First-principles data

[HSE06+D3] omeiite (OsAs₂) (space group Pnnm): calculated least direct gap = 1.67 eV
[hybrid DFT (HSE06)] Li₅HF₄ (space group R3̄m): calculated least direct gap = 7.08 eV, calculated band gap with spin-orbit coupling = 6.50 eV
[hybrid DFT (HSE06)] FrTlSb (space group C2/m): calculated least direct gap = 0.75 eV, calculated band gap with spin-orbit coupling = 0.47 eV, calculated least direct gap with spin-orbit coupling = 0.65 eV
[hybrid DFT (HSE06)] aluminum tantalate (AlTaO₄) (space group I4₁md): calculated least direct gap = 4.31 eV, calculated band gap with spin-orbit coupling = 4.29 eV, calculated least direct gap with spin-orbit coupling = 4.29 eV
[hybrid DFT (HSE06)] CaZnO2 (space group Pna21): calculated least direct gap = 3.84 eV, calculated band gap with spin-orbit coupling = 3.84 eV
[hybrid DFT (HSE06)] LiMnP₂S₆ (space group C2/c): calculated least direct gap = 1.16 eV
[r²SCAN+rVV10] Fr2MnSe2 (space group Ibam): calculated least direct gap = 2.21 eV, calculated band gap with spin-orbit coupling = 2.02 eV
[hybrid DFT (HSE06)] FrClO₄ (space group P4₂/nmc): calculated least direct gap = 7.30 eV, calculated band gap with spin-orbit coupling = 7.29 eV, calculated least direct gap with spin-orbit coupling = 7.31 eV
[G0W0 from r²SCAN, plus r²SCAN's shift by spin-orbit coupling] rhombohedral cesium germanium bromide (space group R3m), geometry from r2SCAN plus rVV10 nonlocal correlation: calculated least direct gap = 2.15 eV
[hybrid DFT (HSE06)] RbNaInBr₃ (space group P2₁/m): calculated least direct gap = 3.74 eV, calculated band gap with spin-orbit coupling = 3.66 eV
[hybrid DFT (HSE06)] K₂CdAu₄S₄ (space group Ibam): calculated least direct gap = 3.02 eV, calculated band gap with spin-orbit coupling = 2.72 eV, calculated least direct gap with spin-orbit coupling = 2.88 eV; vs measured: K2CdAu4S4 (orthorhombic): band gap 2.79 eV
[DFT (r2SCAN)] Al₂WO₆ (space group P321): calculated least direct gap = 3.04 eV
[GW (G0W0 from HSE06)] SrNi₄O₈ (space group R3̄m): calculated least direct gap = 2.17 eV, calculated band gap with spin-orbit coupling = 2.17 eV, quasiparticle weight at valence top = 0.71, quasiparticle weight at conduction bottom = 0.71
[hybrid DFT (HSE06)] LaMg₃Bi₃ (space group P6₃/m): calculated least direct gap = 0.88 eV, calculated band gap with spin-orbit coupling = 0.31 eV, calculated least direct gap with spin-orbit coupling = 0.43 eV
[hybrid DFT (HSE06)] ZnPbP₈ (space group Cmcm): calculated least direct gap = 0.68 eV
[hybrid DFT (HSE06)] VF5 (space group Pnma): calculated least direct gap = 4.80 eV, calculated band gap with spin-orbit coupling = 4.79 eV
[hybrid DFT (HSE06)] LiAcPuO₅ (space group C2/c): calculated least direct gap = 2.72 eV
[hybrid DFT (HSE06)] RbW₂MoO₈ (space group P3̄m1): calculated least direct gap = 2.93 eV
[r²SCAN+rVV10] Tl₃CeSb₂Se₆ (space group C2/m): calculated least direct gap = 0.23 eV, calculated band gap with spin-orbit coupling = 0.07 eV
[hybrid DFT (HSE06)] K₂PtNpO₆ (space group I4/mmm): calculated least direct gap = 0.84 eV
[HSE06+D3] HfGeS₃ (space group Pnma): calculated least direct gap = 1.58 eV, calculated band gap with spin-orbit coupling = 1.56 eV, density = 5.31 g/cm³, energy above competing phases = 14 meV/atom
[DFT (r2SCAN)] Sr₂RhPaO₆ (space group Fm3̄m): calculated least direct gap = 2.22 eV, calculated band gap with spin-orbit coupling = 2.13 eV
[hybrid DFT (HSE06)] Ba₂LaNpS₆ (space group P2₁/c): calculated least direct gap = 1.84 eV
[GW (G0W0 from r²SCAN)] Bi₃NbO₇ (space group P1̄): calculated least direct gap = 3.96 eV, quasiparticle weight at valence top = 0.76, quasiparticle weight at conduction bottom = 0.79, calculated band gap with spin-orbit coupling = 3.38 eV, calculated least direct gap with spin-orbit coupling = 3.63 eV
[hybrid DFT (HSE06)] Li₃Tl₃CdCl₈ (space group R3̄m): calculated least direct gap = 3.56 eV, calculated band gap with spin-orbit coupling = 2.79 eV, calculated least direct gap with spin-orbit coupling = 3.39 eV
[hybrid DFT (HSE06)] Y2Te2S (space group Ibam): calculated least direct gap = 1.44 eV, calculated band gap with spin-orbit coupling = 0.44 eV, calculated least direct gap with spin-orbit coupling = 1.41 eV
[hybrid DFT (HSE06)] ZnBe(CN₂)₂ (space group I4̄2d): calculated least direct gap = 4.80 eV
[DFT (r2SCAN)] hafnium oxide (HfO₂) (space group P3̄1m): calculated least direct gap = 4.51 eV; vs measured: HfO2 (monoclinic, P21/c): smallest direct gap 5.61 eV (powder, 300 K, diffuse reflectance)
[hybrid DFT (HSE06)] CaLaFeVO₆ (space group P1): calculated least direct gap = 2.63 eV
[hybrid DFT (HSE06)] Ba₂HfZrO₆ (space group Fm3̄m): calculated least direct gap = 4.91 eV, calculated band gap with spin-orbit coupling = 4.86 eV
[r²SCAN+rVV10] Ag₂CdSnTe₂Se₂ (space group C2): calculated least direct gap = 0.33 eV
[hybrid DFT (HSE06)] MgZnS₂ (space group P3m1): calculated least direct gap = 3.67 eV, calculated band gap with spin-orbit coupling = 3.65 eV